Crystal & Symmetry & System & experimental value & Theory & Result \\
\hline
ordered Hf$_{0.5}$Zr$_{0.5}$SnSe$_4$ & P$\bar{1}$ & - & - & HSE06+D3(BJ) & average volume per atom 25 Å³/atom \\
LiYF$_4$ & I4$_1$/amd & - & LiYF4 (I41/a): volume = 11.93 Å³/atom (diffraction) & r²SCAN & average volume per atom 13 Å³/atom \\
CuMn(PO$_4$)$_2$ & P2$_1$/m & - & - & r2SCAN+U & density 3.52 g/cm3 \\
La$_2$Zr$_2$O$_7$ pyrochlore & - & native zirconium interstitial (Zr$_{\mathrm{i}}$) & - & HSE06 & (+4/+3) transition level above the valence band 3.90 eV; (+4/+3) transition level below the conduction band 1.70 eV; (+3/+2) triple donor level above the valence band 3.96 eV; (+3/+2) triple donor level below the conduction band 1.64 eV; (+2/−2) transition level above the valence band 4.48 eV; (+2/−2) transition level below the conduction band 1.13 eV \\